Computed values

LiBeN (P21/c); DFT-r2SCAN; E_f: -1.0 eV per atom
BAlN2 (P-4m2); DFT-PBEsol; CBM effective mass: 0.42 mₑ
AuCeSb2 (P4/nmm); DFT-r2SCAN; E_f: -0.8 eV per atom
LaSF (P4/nmm), (001) plane strained biaxially by -1.5%; DFT (LDA); V/N: 18 Å³/atom; vs experiment: unstrained LaSF (P4/nmm): volume = 18.96 Å³/atom (diffraction)
pyrite-type NiP2; DFT-PBE; E_f: -0.4 eV per atom; vs experiment: NiP2 (C2/c): formation enthalpy = -40 kcal/mol (298 K)
In (I4/mmm), +2.4% [100] uniaxial strain, lateral dimensions fixed; DFT-r2SCAN; D(E) averaged from about 0.2 eV below to about 0.2 eV above E_F: 0.435 states/eV per atom; average electron speed at the Fermi level: 15.39 10⁵ m/s; polarization-averaged intraband plasma energy: 10.74 eV; orientationally averaged ρλ figure of merit: 7.080 10⁻¹⁶ Ω m²; axial stress under uniaxial loading (tensile positive): 0.902 GPa; vs experiment: unstrained In (I4/mmm): plasma energy = 10.9 eV (unrestricted Drude plus two-Lorentz fit)
Hf3N2S (P-6m2), wavelength: 633, thickness: 10; DFT-r2SCAN; minimum plasma energy over polarizations: 2.57 eV; energy width ΔE of the transparent range above the lowest plasmon resonance: 0.00 eV; optical reflectance for 633 nm light: 60 %; localized surface plasmon resonance quality factor −ε_1/ε_2 at 633 nm: 0.06; L*: 82; red–green coordinate a*: -3
TlI (Fd-3m); r2SCAN+rVV10; theoretical density: 7.45 g/cc; energy relative to competing phases: 330 meV per atom; cohesive energy: 2.30 eV per atom; vs experiment: TlI (Cmcm): cohesive energy = 425 kJ/mol, or 2.2 eV per atom (heats of formation); TlI (phase not stated): density = 7.1 g/cm³ (one of two forms listed, form not named)
NbSnSe2 (P-6m2); r2SCAN, from the optical spectrum; free-carrier plasma energy: 3.92 eV
cubic perovskite MgRbF3 (Pm-3m); PBEsol's bands and phonons, by Fröhlich's formula; Fröhlich coupling constant α of the more strongly coupled carrier: 9.3
Sr2Mg3Ag (R-3m); DFT-PBE; magnetic moment: 0.0 μB/atom
AuAg3I4 (P-42m); r2SCAN+D4; electron DOS mass: 0.23 mₑ; minimum interband spacing to the next-higher band over near-edge electron states: 1.39 eV; lightest principal electron mass: 0.24 mₑ; maximum directional electron effective mass: 0.26 mₑ; energy of the next band above the CBM at the same k-point, relative to the CBM: 1.46 eV; hole DOS mass: 1.54 mₑ
6R-CaGe2 (R-3m); r2SCAN+rVV10; magnetic moment: 0.0 μB/atom
AlGa3In2Sb6 (Cm); DFT-PBEsol; E_f: -0.1 eV per atom
RbLuF4 (R-3m); DFT-PBEsol; static dielectric constant ε_0: 9
LiBeVO4 (Cmcm); DFT-HSE06; calculated lowest direct bandgap: 4.59 eV
BN (F-43m), -1.5% biaxial strain in the (001) plane; revTPSS; calculated E_g^dir: 9.179 eV; vs experiment: BN (hexagonal (h-BN), P63/mmc): smallest direct gap = 6.4 eV (film, 300 K, photocurrent spectroscopy)
ordered Sc0.5In0.5N (P4/mmm); PET-MAD-S 1.6 (machine-learned potential) (remark: without LO-TO splitting); maximum zone-center phonon frequency (no LO-TO splitting): 519 cm^-1
wurtzite MgS; AM05 (remark: without LO-TO splitting); maximum zone-center phonon frequency (no LO-TO splitting): 332 cm^-1; vs experiment: MgS (Fm-3m): highest zone-centre phonon = 240 cm⁻¹ (infrared spectroscopy)
CoRh2Zn (Fm-3m); DFT-r2SCAN; theoretical density: 10.40 g/cc; cohesive energy: 4.48 eV per atom; total density of states (TDOS) at E_F: 0.796 per eV per atom
wurtzite BP (P6_3mc), (0001) biaxial strain, ε_∥ = +1%, ε_⊥ = 0; RPBE (remark: doubtful); CBM effective mass: 0.32 mₑ; vs experiment: unstrained BP (zincblende, F-43m): electron mass = 0.67 m_e (300 K)
Na4H3Cl (Pm-3m); DFT-PBE; E_f: -0.5 eV per atom
Al3NiRhIr (P4mm); WC; D(E) averaged from about 0.2 eV below to about 0.2 eV above E_F: 0.422 states/eV per atom
γ-AlTi (P4/mmm), at 8 gigapascals; vdW-DF-cx; (ρλ)_ab: 7.632 10⁻¹⁶ Ω m²; ρ × λ parallel to the c axis: 9.993 10⁻¹⁶ Ω m²
PtLa2As (I4_1/amd); DFT-r2SCAN; E_f: -1.4 eV per atom
CaC2 (I4/mmm), at 10 gigapascals; HSE06@PBE; calculated energy gap: 1.8 eV
EuGe2-type CaSi2; DFT-r2SCAN; D(E) averaged from about 0.2 eV below to about 0.2 eV above E_F: 0.158 states/eV per atom; average electron speed at the Fermi level: 6.556 10⁵ m/s; polarization-averaged intraband plasma energy: 2.983 eV; ab-plane unscreened plasma frequency: 3.227 eV; bare c-axis plasma frequency ω_p,c: 2.422 eV; orientationally averaged ρλ figure of merit: 38.66 10⁻¹⁶ Ω m²
PdNaH3 (Pm-3m); linear response in r2SCAN; EPC constant λ calculated with r2SCAN: 0.33
defect chalcopyrite Ga2ZnS4 (I-4), at the lattice parameters of CdGa2S4; DFT (LDA); calculated energy gap: 1.8 eV
GaBP2 (P3m1); SevenNet-l3i5 (machine-learned potential); second-order elastic constant C44: 49.34 GPa; VRH Poisson's ratio: 0.298; empirically estimated Vickers hardness: 6.702 GPa; aggregate compressional wave velocity V_P: 6.435 km s⁻¹; transverse elastic wave velocity in the polycrystal: 3.454 km s⁻¹; Θ_D (elastic): 456.6 K
wurtzite-derived BeCN2; DFT-r2SCAN; calculated lowest direct bandgap: 6.20 eV
Os5NiLu3 (R-3m); DFT-PBE; theoretical density: 16.50 g/cc; energy relative to competing phases: 15 meV per atom; cohesive energy: 6.95 eV per atom; total density of states (TDOS) at E_F: 0.85 per eV per atom